## orthorhombic KC<sub>4</sub> (#71)
r2SCAN+rVV10, quasi-harmonic to first order, at constant pressure, with the electrons' part, if any results
constant-pressure heat capacity C<sub>p</sub> at room temperature computed with the r2SCAN functional: 62.5 J/(mol K)

## monoclinic FeSbTe (#14)
r2SCAN results
S<sub>vib</sub> at 50 K: 9.3 J/(mol K)
S<sub>vib</sub> at 100 K: 33.6 J/(mol K)
S<sub>vib</sub> at 200 K: 74.1 J/(mol K)
S<sub>vib</sub> at 298 K: 101.4 J/(mol K)
S<sub>vib</sub> at 600 K: 152.1 J/(mol K)
S<sub>vib</sub> at 1000 K: 189.9 J/(mol K)

## tetragonal La<sub>2</sub>Ni<sub>3</sub>P<sub>4</sub> (#115)
r2SCAN results
formation energy relative to the convex hull: 20 meV/atom
cohesion energy: 5.03 eV/atom
D(E<sub>F</sub>): 0.39 per eV per atom
band value of the electronic specific heat coefficient: 8.28 mJ/(mol K²)
crystal density: 6.40 g/cm3

## cubic Ba<sub>2</sub>YHfO<sub>6</sub> (#225)
r2SCAN results
formation energy relative to the convex hull: 88 meV/atom
cohesion energy: 6.47 eV/atom
D(E<sub>F</sub>): 0.53 per eV per atom
band value of the electronic specific heat coefficient: 12.5 mJ/(mol K²)
crystal density: 6.67 g/cm3
energy of formation including the spin-orbit interaction: -3.307 eV/atom

## Zr3Ti3CoSe2 (P-62m)
r2SCAN results
formation energy relative to the convex hull: 0.0 meV/atom
cohesion energy: 5.34 eV/atom
D(E<sub>F</sub>): 0.58 per eV per atom
band value of the electronic specific heat coefficient: 12.24 mJ/(mol K²)
crystal density: 6.77 g/cm3

## orthorhombic Hf<sub>4</sub>Fe<sub>3</sub>Rh (#47)
PBEsol+DMFT results
γ<sub>el</sub>: 20.656 mJ/(mol K²)

## monoclinic SrCa<sub>3</sub>Pt (#5)
r2SCAN results
formation energy relative to the convex hull: 41 meV/atom
cohesion energy: 3.22 eV/atom
D(E<sub>F</sub>): 0.56 per eV per atom
band value of the electronic specific heat coefficient: 6.60 mJ/(mol K²)
crystal density: 3.66 g/cm3
energy of formation including the spin-orbit interaction: -0.460 eV/atom

## Ag3AsSe4 (I-42m)
r2SCAN+rVV10 results
formation energy relative to the convex hull: 58 meV/atom
cohesion energy: 2.99 eV/atom
D(E<sub>F</sub>): 0.003 per eV per atom
band value of the electronic specific heat coefficient: 0.056 mJ/(mol K²)
crystal density: 5.78 g/cm3

## tetragonal SrMgCoGa<sub>2</sub> (#123)
PBEsol+DMFT results
γ<sub>el</sub>: 12.685 mJ/(mol K²)

## W7O17(PO4)2 (P21/c)
r2SCAN+U results
formation energy relative to the convex hull: 0.0 meV/atom
D(E<sub>F</sub>): 0.06 per eV per atom
band value of the electronic specific heat coefficient: 4.8 mJ/(mol K²)
crystal density: 6.21 g/cm3
density of states at the Fermi level with spin-orbit coupling: 0.08 per eV per atom

## hexagonal YbCuSi (#194)
r2SCAN results
formation energy relative to the convex hull: 0.0 meV/atom
cohesion energy: 4.10 eV/atom
D(E<sub>F</sub>): 1.56 per eV per atom
band value of the electronic specific heat coefficient: 11.04 mJ/(mol K²)
crystal density: 7.88 g/cm3
energy of formation including the spin-orbit interaction: -0.596 eV/atom

## Sc8Ti10N21 (C2/m)
r2SCAN, harmonic results
ratio of the frequencies just above and just below the lowest phonon gap in r2SCAN (1 for a gapless spectrum): 1
vibrational zero-point energy at the r²SCAN level: 73.0 meV/atom
DFT (r2SCAN) vibrational entropy at T = 298 K: 612 J/(mol K)

## tetragonal MoPtAl<sub>2</sub> (#123), constrained to the MoCuAl<sub>2</sub> lattice
PBEsol+DMFT results
γ<sub>el</sub>: 9.692 mJ/(mol K²)

## trigonal Ta<sub>5</sub>Nb (#164)
PBEsol+DMFT results
γ<sub>el</sub>: 19.098 mJ/(mol K²)

## amorphous Si77B23 oxynitride with 50% N
r2SCAN+rVV10 results
remark: a learned potential made the glass
vibrational entropy S<sub>vib</sub> at room temperature: 1.36 k_B per atom
zero-point energy (ZPE): 114 meV/atom

## tetragonal ZnIn<sub>2</sub>GeN<sub>4</sub> (#121)
r2SCAN, quasi-harmonic to first order, at constant pressure, with the electrons' part, if any results
constant-pressure heat capacity C<sub>p</sub> at room temperature computed with the r2SCAN functional: 150.4 J/(mol K)

## α-NbO(PO<sub>4</sub>)
r2SCAN results
heat capacity at 50 K and constant volume: 14.0 J/(mol K)
heat capacity at 100 K and constant volume: 44.1 J/(mol K)
heat capacity at 200 K and constant volume: 87.5 J/(mol K)
heat capacity at 298 K and constant volume: 114.1 J/(mol K)
heat capacity at 600 K and constant volume: 151.2 J/(mol K)
heat capacity at 1000 K and constant volume: 164.5 J/(mol K)

## tetragonal Sc<sub>3</sub>Pd<sub>2</sub>In (#123)
r2SCAN results
formation energy relative to the convex hull: 20 meV/atom
cohesion energy: 4.57 eV/atom
D(E<sub>F</sub>): 0.59 per eV per atom
band value of the electronic specific heat coefficient: 8.34 mJ/(mol K²)
crystal density: 6.59 g/cm3

## orthorhombic SmPdGe (#63)
PBEsol+DMFT results
γ<sub>el</sub>: 7.962 mJ/(mol K²)

## hexagonal Mg<sub>2</sub>NiAl (#194)
PBEsol+DMFT results
γ<sub>el</sub>: 3.548 mJ/(mol K²)

## B2 HfRu
r2SCAN results
formation energy relative to the convex hull: 0.0 meV/atom
cohesion energy: 7.19 eV/atom
D(E<sub>F</sub>): 0.17 per eV per atom
band value of the electronic specific heat coefficient: 0.78 mJ/(mol K²)
crystal density: 13.77 g/cm3
energy of formation including the spin-orbit interaction: -0.874 eV/atom
experiment: formation enthalpy = -184 kJ/mol, or -0.951 eV per atom (by calorimetry)

## orthorhombic ZrTiCo<sub>2</sub>Si<sub>2</sub> (#74)
PBEsol+DMFT results
γ<sub>el</sub>: 16.800 mJ/(mol K²)

## orthorhombic Fe<sub>3</sub>Ir (#59), (1 0 0) slab, 8.0 Å thick layer
PBEsol+DMFT results
γ<sub>el</sub>: 50.28 mJ/(mol K²)

## orthorhombic Fe<sub>8</sub>Ge<sub>2</sub>B<sub>3</sub> (#59)
r2SCAN results
formation energy relative to the convex hull: 35 meV/atom
cohesion energy: 5.04 eV/atom
D(E<sub>F</sub>): 0.46 per eV per atom
band value of the electronic specific heat coefficient: 14.0 mJ/(mol K²)
crystal density: 7.68 g/cm3

## rhombohedral Ca<sub>2</sub>Rh<sub>3</sub>Ga (#166)
r2SCAN results
formation energy relative to the convex hull: 0.0 meV/atom
cohesion energy: 4.53 eV/atom
D(E<sub>F</sub>): 0.41 per eV per atom
band value of the electronic specific heat coefficient: 5.76 mJ/(mol K²)
crystal density: 7.18 g/cm3

## Sr3Mg7Pd4 (C2/m)
r2SCAN results
formation energy relative to the convex hull: 33 meV/atom
cohesion energy: 2.86 eV/atom
D(E<sub>F</sub>): 0.45 per eV per atom
band value of the electronic specific heat coefficient: 14.8 mJ/(mol K²)
crystal density: 4.34 g/cm3

## trigonal Nb<sub>3</sub>Te<sub>4</sub>Se<sub>2</sub> (#156)
r2SCAN+rVV10 results
formation energy relative to the convex hull: 42 meV/atom
cohesion energy: 4.64 eV/atom
D(E<sub>F</sub>): 0.40 per eV per atom
band value of the electronic specific heat coefficient: 8.46 mJ/(mol K²)
crystal density: 6.55 g/cm3
energy of formation including the spin-orbit interaction: -0.663 eV/atom

## rhombohedral AlGeSe (#166)
r2SCAN+rVV10 results
S<sub>vib</sub> at 50 K: 11.4 J/(mol K)
S<sub>vib</sub> at 100 K: 31.5 J/(mol K)
S<sub>vib</sub> at 200 K: 66.6 J/(mol K)
S<sub>vib</sub> at 298 K: 92.1 J/(mol K)
S<sub>vib</sub> at 600 K: 141.6 J/(mol K)
S<sub>vib</sub> at 1000 K: 179.1 J/(mol K)

## hexagonal TaMnB (#189)
r2SCAN results
formation energy relative to the convex hull: 19 meV/atom
cohesion energy: 6.36 eV/atom
D(E<sub>F</sub>): 0.35 per eV per atom
band value of the electronic specific heat coefficient: 2.49 mJ/(mol K²)
crystal density: 12.49 g/cm3
energy of formation including the spin-orbit interaction: -0.573 eV/atom

## orthorhombic LiSmEu<sub>2</sub>O<sub>4</sub> (#62)
r2SCAN results
heat capacity at 50 K and constant volume: 39.2 J/(mol K)
heat capacity at 100 K and constant volume: 85.6 J/(mol K)
heat capacity at 200 K and constant volume: 144.0 J/(mol K)
heat capacity at 298 K and constant volume: 168.8 J/(mol K)
heat capacity at 600 K and constant volume: 190.4 J/(mol K)
heat capacity at 1000 K and constant volume: 196.0 J/(mol K)

## cubic CaAu<sub>5</sub> (#216)
r2SCAN results
S<sub>vib</sub> at 50 K: 81.0 J/(mol K)
S<sub>vib</sub> at 100 K: 157.8 J/(mol K)
S<sub>vib</sub> at 200 K: 252.0 J/(mol K)
S<sub>vib</sub> at 298 K: 309.6 J/(mol K)
S<sub>vib</sub> at 600 K: 413.4 J/(mol K)
S<sub>vib</sub> at 1000 K: 489.6 J/(mol K)

## tetragonal CaCu<sub>2</sub>Ge<sub>2</sub> (#139)
r2SCAN results
formation energy relative to the convex hull: 0.0 meV/atom
cohesion energy: 3.94 eV/atom
D(E<sub>F</sub>): 0.30 per eV per atom
band value of the electronic specific heat coefficient: 3.50 mJ/(mol K²)
crystal density: 6.02 g/cm3